DFT results

Compound, Space group, System, Method, Remark, Result
monoclinic Na2Ga2GeO6, C2/m, vanadium-on-Ga substitution, HSE06, -, (2+/+) charge transition level above the VBM 0.84 eV; (2+/+) charge transition level below the CBM 4.31 eV; (+/0) charge transition level above the VBM 2.27 eV; (+/0) charge transition level below the CBM 2.88 eV; (0/−) charge transition level above the VBM 4.65 eV; (0/−) charge transition level below the CBM 0.50 eV
La5Nd3O12, P3m1, (01-11) surface, r²SCAN, -, surface energy σ 0.97 J m-2
ScPtGe, P-62m, -, r²SCAN, -, mean Bader charge on scandium atoms 1.67 e; mean Bader charge on platinum atoms -1.61 e; mean Bader charge on germanium atoms -0.06 e
triclinic C14H8BrFe2NO6S2, P-1, -, r2SCAN+rVV10, -, average volume of bromine atoms by Bader partitioning 36.1 Å3
monoclinic Tl2Mn2TiSe4, C2/m, -, r2SCAN shifted to the HSE06 gap, -, "calculated energy difference ΔE (absorption onset minus band gap) 0.10 eV; E_onset (direct absorption, α = 10/μm) 1.48 eV; α_direct at λ = 589 nm 9.3 per μm; ideal solar cell efficiency η (thickness L = 0.5 μm, direct absorption) 30.2 %"
AcAs2O6Cl, C2/c, -, r²SCAN, -, V_zz at the Ac nucleus -31.9 ×10²¹ V/m²; η of the EFG at Ac 0.32; V_zz at the As nucleus -17.0 ×10²¹ V/m²; η of the EFG at As 0.55; modulus of the arsenic nuclear quadrupole coupling e²Qq/h 128 MHz; highest nuclear quadrupole resonance frequency of arsenic 66.9 MHz
trigonal YScPd2Ga2, P-3m1, -, r²SCAN, -, compression modulus 102 GPa
monoclinic SiPN3, P21, hole transport, r2SCAN+SOC, -, peak τ-scaled power factor σS²/τ at 300 K 18 ×10¹⁰ W/(m K² s); peak τ-scaled power factor σS²/τ at 600 K 40 ×10¹⁰ W/(m K² s); peak τ-scaled power factor σS²/τ at 900 K 54 ×10¹⁰ W/(m K² s)
orthorhombic PrAuAl, Pnma, -, r²SCAN, -, compression modulus 84 GPa
anti-bixbyite zinc nitride, -, -, r²SCAN, -, vibrational Helmholtz energy A_vib at 50 K 52 meV atom⁻¹; vibrational Helmholtz energy A_vib at 100 K 50 meV atom⁻¹; vibrational Helmholtz energy A_vib at 200 K 37 meV atom⁻¹; vibrational Helmholtz energy A_vib at 298 K 15 meV atom⁻¹; vibrational Helmholtz energy A_vib at 600 K -91 meV atom⁻¹; vibrational Helmholtz energy A_vib at 1000 K -287 meV atom⁻¹
orthorhombic V6Ge5, Ibam, -, r²SCAN, -, worst-axis ρ_0λ 51.8 ×10⁻¹⁶ Ω m²; degree of spin polarization of the current 40 %
hexagonal YZnGa(10-12), P63/mmc, terminated by ZnGa over 2 Y, r²SCAN, -, surface energy σ 1.14 J m-2
cubic MgHfIrAl, F-43m, -, r²SCAN, signs depend on the cell's orientation, ionic part of the EO coefficient r41 -0.64 pm/V
triclinic Ba2UO2(PO4)2, P-1, -, r2SCAN shifted to the HSE06 gap, -, refractive index at 589 nm for light polarized at 50° to a 1.72; refractive index at 38° from [001] at a wavelength of 589 nm 1.73; real part of the refractive index at 589 nm with the electric field 25° off the b axis 1.79
rhombohedral CuMn3O8, R-3m, -, r2SCAN+U, -, "normalized volume derivative of the magnetic moment, (V/M)(dM/dV) 0.54; bulk modulus (K) 102 GPa"
tetragonal Zr4MnCu, P4/mcc, -, r²SCAN, -, net spin moment 0.00 μB per atom
Fm-3m HfB12(111) on P63/mmc K3Bi(0001), -, -, r2SCAN+rVV10, -, minimum distance across the interface d_min 2.82 angstrom
monoclinic Ag2BeF6, P2/c, -, r²SCAN, -, largest site-resolved magnetic moment 0.57 μB; μ_0M_s 0.00 T; FM stabilisation energy against the most favourable competing order -17 meV per magnetic atom
orthorhombic InI2F, Immm, -, r2SCAN+rVV10 shifted to the HSE06 gap, -, a-axis refractive index at 589 nm 2.38; b-axis refractive index at 589 nm 1.90; index of refraction along c at a wavelength of 589 nm 2.38
cubic CaSc2O4 (calcium scandate), Fd-3m, -, "a hybrid's calculation of manganese's light (HSE06 ΔSCF on r2SCAN+U's structure, scaled to measurement)", -, Mn²⁺ emission energy 2.47 eV
CaI2 on MgAl2S4, -, -, r2SCAN+rVV10, -, binding energy between the layers 9.38 meV/Å^2; interlayer distance 3.69 angstrom; interface dipole Δ 0.00508 eV
hexagonal Ca6IrTe2, P-62m, -, r2SCAN+rVV10, -, calculated SOC-corrected band gap 0.00 eV
monoclinic KCuMoCl6, C2/c, -, r2SCAN+U+rVV10, -, Cl 3p electron count per atom (filled states) 5.5; occupied Cl 3p band centre relative to the VBM -2.55 eV
CuMgMn3O8, Cm, -, r2SCAN+U, -, calculated E_g^dir 0.85 eV
orthorhombic CdBe4S2Se3, Imm2, +1.5% uniaxial strain parallel to [010], HSE06, -, "calculated direct gap E_g,dir 3.161 eV"
hexagonal Ba3CrN3, P63/m, -, r²SCAN, -, reflectance dip wavelength 420 nm; reflectivity at the bottom of the spectral dip 19 %
Sc2Au4ZnAl, R-3m, -, r²SCAN, -, hyperbolic spectral bandwidth Δ(ħω) 0.00 eV; mean interband ε″ (800–2500 nm) 34
tetragonal NiPd6Pt, P4/mmm, -, r²SCAN, -, Fermi-level DOS including spin-orbit effects 1.30 per eV per atom
non-crystalline O0.75W0.25, -, "Na_i, averaged over sites", r²SCAN, the same calculation in HSE06 failed its lab check; a learned potential made the glass, (+/0) charge transition level above the VBM 2.54 eV
trigonal Ti2SnO6, P-31m, -, r²SCAN, -, minimum titanium–oxygen bond distance d_min 1.95 angstrom; minimum tin–oxygen bond distance d_min 2.09 angstrom
CuGaTe2(110) (I-42d) grown on ZnSnAs2(110) (I-42d), -, -, r2SCAN+rVV10, not checked against measurements, hole barrier from the film into the substrate 0.30 eV; electron barrier from the substrate into the film 0.63 eV
vertical PtTeS/W0.5Mo0.5Se2 heterostructure of monolayers, -, -, r2SCAN+rVV10 with HSE06 band edges, "unreliable, as it has next to no gap; this method failed a lab check: barrier for holes", hole barrier from the bottom layer into the top layer 0.899 eV